Computed values

crystal; symmetry; theory; result; expt.
AgMg2AlSe4; Pmn2_1, No. 31; r2SCAN+rVV10; "G-modulus 17 GPa; Young's modulus 46 GPa"; -
Mg3Pt4In; I4/mmm, No. 139; r²SCAN; "G-modulus 70.8 GPa; Young's modulus 183 GPa; Poisson coefficient 0.29; density ρ 12.6 g/cm^3; inverse volume compressibility 146 GPa; universal elastic anisotropy (AU) 0.38"; -
Cs3Co(NO2)6; Fm-3, No. 202; r2SCAN+U; "G-modulus 10.6 GPa; Young's modulus 27.0 GPa; Poisson coefficient 0.28; density ρ 3.45 g/cm^3; inverse volume compressibility 20.4 GPa; universal elastic anisotropy (AU) 0.90"; -
orthorhombic LaGaO3; Pnma, No. 62; r²SCAN; "G-modulus 89 GPa; Young's modulus 229 GPa"; -
SmOF; Pnma, No. 62; r²SCAN; "G-modulus 50.0 GPa; Young's modulus 134 GPa; Poisson coefficient 0.34; density ρ 7.76 g/cm^3; inverse volume compressibility 133 GPa; universal elastic anisotropy (AU) 0.21"; SmOF (phase not stated): density 7.17 g/cm³
Cs2LiTbCl6; Fm-3m, No. 225; r²SCAN; "G-modulus 12 GPa; Young's modulus 31 GPa"; -
CuMg2AlS4; I-42m, No. 121; r²SCAN; "G-modulus 26 GPa; Young's modulus 71 GPa"; -
BaPd2GeAs; I4/mmm, No. 139; r²SCAN; "G-modulus 35.8 GPa; Young's modulus 93.7 GPa; Poisson coefficient 0.31; density ρ 7.84 g/cm^3; inverse volume compressibility 81.9 GPa; universal elastic anisotropy (AU) 0.22"; -
ScCo2Ni4; I4/mmm, No. 139; r²SCAN; "G-modulus 69.2 GPa; Young's modulus 184 GPa; Poisson coefficient 0.33; density ρ 7.82 g/cm^3; inverse volume compressibility 176 GPa; universal elastic anisotropy (AU) 0.52"; -
Sr2RhO5; Pna2_1, No. 33; r²SCAN; "G-modulus 49 GPa; Young's modulus 124 GPa"; -
KCd2Zn2P3; R-3m, No. 166; r²SCAN; "G-modulus 29.9 GPa; Young's modulus 75.1 GPa; Poisson coefficient 0.26; density ρ 4.51 g/cm^3; inverse volume compressibility 49.2 GPa; universal elastic anisotropy (AU) 0.99"; -
BaSr5As4; C2/m; r2SCAN+rVV10; "G-modulus 17.7 GPa; Young's modulus 45.4 GPa; Poisson coefficient 0.28; density ρ 4.37 g/cm^3; inverse volume compressibility 31.7 GPa; universal elastic anisotropy (AU) 3.0"; -
ThCuAsO; P4/nmm, No. 129; r²SCAN; "G-modulus 69.0 GPa; Young's modulus 177 GPa; Poisson coefficient 0.28; density ρ 9.66 g/cm^3; inverse volume compressibility 131 GPa; universal elastic anisotropy (AU) 0.31"; -
YInBi2; P4/mmm, No. 123; r2SCAN+rVV10; "G-modulus 21.1 GPa; Young's modulus 55.6 GPa; Poisson coefficient 0.32; density ρ 8.99 g/cm^3; inverse volume compressibility 51.0 GPa; universal elastic anisotropy (AU) 1.8"; -
NaAg2Zn3; P6/mmm, No. 191; r²SCAN; "G-modulus 28 GPa; Young's modulus 73 GPa"; -
coloradoite (HgTe); -; r2SCAN+rVV10; "G-modulus 13 GPa; Young's modulus 36 GPa"; shear modulus 14.7 GPa, Young's modulus 39.4 GPa (290 K, Hill average from single-crystal stiffnesses)
ordered Ba0.25Ca0.75S; P4/mmm, No. 123; r2SCAN+rVV10; "G-modulus 35.8 GPa; Young's modulus 88.7 GPa; Poisson coefficient 0.24; density ρ 3.12 g/cm^3; inverse volume compressibility 56.3 GPa; universal elastic anisotropy (AU) 0.54"; -
Nb5Si3; I4/mcm, No. 140; r²SCAN; "G-modulus 113 GPa; Young's modulus 285 GPa; Poisson coefficient 0.26; density ρ 7.13 g/cm^3; inverse volume compressibility 200 GPa; universal elastic anisotropy (AU) 0.17"; Young's modulus 330 GPa, density 7.11 g/cm³ (α, Cr5B3 type)
Ca2Rh5AlSi2; P4/mbm, No. 127; r²SCAN; "G-modulus 64.2 GPa; Young's modulus 168 GPa; Poisson coefficient 0.31; density ρ 7.16 g/cm^3; inverse volume compressibility 147 GPa; universal elastic anisotropy (AU) 0.16"; -
antiperovskite Rb3AuO; -; r²SCAN; "G-modulus 10 GPa; Young's modulus 26 GPa"; -
La8NiCu2; C2/m, No. 12; r²SCAN; "G-modulus 11.0 GPa; Young's modulus 30.2 GPa; Poisson coefficient 0.37; density ρ 6.71 g/cm^3; inverse volume compressibility 38.9 GPa; universal elastic anisotropy (AU) 2.4"; -
Sr3Pd3In; Cmcm, No. 63; r²SCAN; "G-modulus 19.5 GPa; Young's modulus 51.7 GPa; Poisson coefficient 0.32; density ρ 6.25 g/cm^3; inverse volume compressibility 48.2 GPa; universal elastic anisotropy (AU) 0.19"; -
CaAg3Zn; I4mm; r²SCAN; "G-modulus 12.3 GPa; Young's modulus 34.6 GPa; Poisson coefficient 0.41; density ρ 6.85 g/cm^3; inverse volume compressibility 63.1 GPa; universal elastic anisotropy (AU) 6.2"; -
H2SeO3; P212121; r2SCAN+rVV10; "G-modulus 13.6 GPa; Young's modulus 34.1 GPa; Poisson coefficient 0.26; density ρ 3.27 g/cm^3; inverse volume compressibility 21.9 GPa; universal elastic anisotropy (AU) 1.2"; density 3 g/cm³ (288 K)
Cs4Li2WNiAs4; I222, No. 23; r2SCAN+rVV10; "G-modulus 17 GPa; Young's modulus 42 GPa"; -
ZrNiPt2; P4/mmm, No. 123; r²SCAN; "G-modulus 102 GPa; Young's modulus 265 GPa; Poisson coefficient 0.30; density ρ 14.7 g/cm^3; inverse volume compressibility 223 GPa; universal elastic anisotropy (AU) 0.19"; -
HfNiAu; I4mm, No. 107; r²SCAN; "G-modulus 63.9 GPa; Young's modulus 171 GPa; Poisson coefficient 0.34; density ρ 14.9 g/cm^3; inverse volume compressibility 174 GPa; universal elastic anisotropy (AU) 0.84"; -
ordered In0.5Al0.5O; R-3m, No. 166; r²SCAN; "G-modulus 101 GPa; Young's modulus 253 GPa; Poisson coefficient 0.25; density ρ 6.16 g/cm^3; inverse volume compressibility 168 GPa; universal elastic anisotropy (AU) 1.2"; -
NaAgFe2S4; P2_1, No. 4; r²SCAN; "G-modulus 14 GPa; Young's modulus 37 GPa"; -
pyrochlore Bi2Ru2O7; -; r²SCAN; "G-modulus 86.5 GPa; Young's modulus 225 GPa; Poisson coefficient 0.30; density ρ 8.82 g/cm^3; inverse volume compressibility 189 GPa; universal elastic anisotropy (AU) 0.01"; -
LaScZn2Ga2; P-3m1, No. 164; r²SCAN; "G-modulus 59.0 GPa; Young's modulus 142 GPa; Poisson coefficient 0.20; density ρ 6.23 g/cm^3; inverse volume compressibility 77.9 GPa; universal elastic anisotropy (AU) 0.20"; -
BaCu2As2; I4/mmm, No. 139; r2SCAN+rVV10; "G-modulus 31 GPa; Young's modulus 81 GPa"; -